First-principles data

r2SCAN run on dichromium phosphide in P-62m, hexagonal finished: ωp = 3.03 eV, RMS Fermi velocity = 2.85 ×10⁵ m/s, λ × ρ0 = 18.2 ×10⁻¹⁶ Ω m², minimum unscreened plasma frequency = 1.75 eV, maximum plasma frequency = 4.62 eV, resistivity–mean free path product along the best axis = 9.02 ×10⁻¹⁶ Ω m²
r2SCANh run on LiFeSe2 in P3m1 finished: calculated band gap = 1.50 eV
r2SCAN with HSE06 band edges run on AgAlP2S6 in Fdd2, Br on S's site, site 16b at 0.02 0.24 0.5, in the growth that favours it most (remark: further charges may be stable) finished: defect formation energy at the valence band maximum (q = +1) = 0.00 eV, defect formation energy at the valence band maximum (q = 0) = 1.77 eV, defect formation energy at the valence band maximum (q = -1) = 3.45 eV
PBEsol run on Na2TlInBr4 in P2/m, monoclinic, -1.5% uniaxial deformation along [100] finished: frequency of the lowest Γ-point optical mode (negative values denote imaginary frequencies) = 26.88 cm^-1
r2SCAN run on ScHf2Sn in Cmcm, orthorhombic finished: real part ε1 of the complex permittivity for 633 nm light = 1.6, ε″(633 nm) = 22
r2SCAN run on Ba2Sr8Mg in C2/m, monoclinic finished: E_above_hull = 44 meV/atom, E_coh = 1.81 eV per atom, calculated density = 2.78 g/cc
HSE06 run on ordered MgPb2Se2.5Te0.5 in P3m1, trigonal finished: calculated Eg^dir = 1.890 eV, hole conductivity effective mass (directional harmonic mean) = 0.741 m_e
r2SCAN run on Fe3Ni in I4/mmm, tetragonal finished: net magnetization = 2.30 μB per atom
r2SCAN+rVV10 with HSE06 band edges run on cubic PbTiO3(100)/AlAs(100) junction finished: valence band offset Ev(PbTiO3) − Ev(AlAs) = -2.09 eV, conduction band offset Ec(PbTiO3) − Ec(AlAs) = -1.36 eV
r2SCAN run on ScNb2Pt9 in P4/mmm finished: calculated band gap = 0.00 eV
PET-OMAD-S (machine-learned potential) run on Mo2RhPt in P4/mmm, tetragonal finished: frequency of the lowest Γ-point optical mode (negative values denote imaginary frequencies) = 117.9 cm^-1
r2SCAN+rVV10 with HSE06 band edges run on BeF2(10-10)/MnPS3(001) junction finished: valence band offset Ev(BeF2) − Ev(MnPS3) = -5.72 eV, conduction band offset Ec(BeF2) − Ec(MnPS3) = 2.36 eV
r2SCAN run on In3NAs2 in P3m1, trigonal finished: atomic volume = 23.9 Å3/atom
r2SCAN run on Ti8Ga4N in P63/mmc, hexagonal, (10-11)-oriented surface finished: surface energy γ = 1.66 J m-2
r2SCAN run on RhPtZn in Pm, monoclinic finished: interband part of Im ε(ω) at a photon energy of 0.5 eV = 111, interband part of Im ε(ω) at a photon energy of 0.75 eV = 63, interband part of Im ε(ω) at a photon energy of 1 eV = 45, interband part of Im ε(ω) at a photon energy of 1.25 eV = 41, interband part of Im ε(ω) at a photon energy of 1.5 eV = 34, interband part of Im ε(ω) at a photon energy of 2 eV = 20
PBEsol run on ordered In0.5Ga0.5As0.25P0.25Sb0.5 in P2, monoclinic, periodic 2/2 multilayer finished: atomic volume = 27.6 Å3/atom
r2SCAN+SOC run on NiAs-type magnesium selenide in P63/mmc, hexagonal, electron transport finished: thermoelectric power (TEP) at 300 K with doping of 1e+18 per cubic centimetre = -429 uV/K, thermoelectric power (TEP) at 300 K with doping of 1e+19 per cubic centimetre = -237 uV/K, thermoelectric power (TEP) at 300 K with doping of 1e+20 per cubic centimetre = -87 uV/K, thermoelectric power (TEP) at 300 K with doping of 1e+21 per cubic centimetre = -47 uV/K
r2SCAN run on Ba3BiZr2O9 in P-3m1, trigonal finished: log-log slope of magnetic moment versus volume = 0.15, K = 145 GPa
SevenNet-l3i5 (machine-learned potential) run on VPbO2 in R-3m, +2% uniaxial strain along [11-20] finished: atomic volume = 15.6 Å3/atom
HSE06 run on Ba8As5 in C2/m, monoclinic finished: calculated band gap = 0.00 eV
r2SCAN run on BeMg4S3Te2 in R3m, rhombohedral finished: calculated density = 3.045 g/cc, average nearest-neighbor distance = 2.481 Å, cell length a = 4.099 Å, c lattice constant = 51.45 Å, mean Mg-site bond distance (CN = 4) = 2.571 Å
r2SCAN run on SrAu4Ge3 in P4/mmm, tetragonal finished: heat of formation = -0.29 eV per atom
HSE06+SOC run on zinc-blende beryllium sulfide in F-43m, cubic, electron transport finished: highest power factor normalised by the relaxation time at 300 K = 8.6 ×10¹⁰ W/(m K² s), highest power factor normalised by the relaxation time at 600 K = 24 ×10¹⁰ W/(m K² s), highest power factor normalised by the relaxation time at 900 K = 43 ×10¹⁰ W/(m K² s)
r2SCAN+rVV10 run on HfP2S8 in C2/m, monoclinic finished: mh at 7° to the (100) plane normal = 0.71 m_e, mh* along b = 1.5 m_e, hole effective mass at 7° from the c axis = 12 m_e
PET-OMat-S (machine-learned potential) run on BaNiO3 in Pm-3m finished: atomic volume = 13.2 Å3/atom [measured: BaNiO3 (P63mc): volume 13.20 Å³/atom (diffraction)]
HSE06 run on LaAu in Pnma, orthorhombic finished: cell length a = 7.477 Å, unit-cell edge length b = 5.009 Å, c lattice constant = 5.902 Å [measured: a = 7.605 Å (single crystal, 295 K, single-crystal X-ray diffraction, on the paper's own axes)]
r2SCAN+rVV10 run on Cu3Zn(OH)6Cl2 in P-3m1, trigonal finished: elastic tensor component C11 = 116 GPa, elastic tensor component C12 = 50.4 GPa, elastic tensor component C13 = 26.2 GPa, elastic tensor component C33 = 67.1 GPa, elastic tensor component C44 = 19.4 GPa, elastic tensor component C14 = 1.2 GPa
MACE-MPA-0 (machine-learned potential) run on ordered CaMnSn0.75Ge0.25 in I4mm, tetragonal, keeping the Sr4Mn4Sn3Ge lattice finished: frequency of the lowest Γ-point optical mode (negative values denote imaginary frequencies) = 52.67 cm^-1
r2SCAN+rVV10 run on film of Zn(0001) on Al2O3(0001) (corundum structure) (remark: this method failed a lab check: a work of adhesion's change between two substrates) finished: ideal work of separation (W_sep) = 0.740 J m-2, work of adhesion (limited to the metal's work of cohesion) = 0.741 J m-2, wetting angle = 73.5 deg
r2SCAN run on Zn2InGa6 in C2/m, monoclinic finished: ⟨V_Bader⟩(Zn) = 16.7 Å^3, ⟨V_Bader⟩(In) = 23.1 Å^3, ⟨V_Bader⟩(Ga) = 18.9 Å^3
r2SCAN, from the Fermi surface run on scandium polonide in P63/mmc, hexagonal finished: mean free-carrier plasma frequency ωpl = 2.76 eV
LDA run on Li2GeSe3 in Imm2, orthorhombic, biaxially strained by +2% in the (001) plane finished: frequency of the lowest Γ-point optical mode (negative values denote imaginary frequencies) = 40.96 cm^-1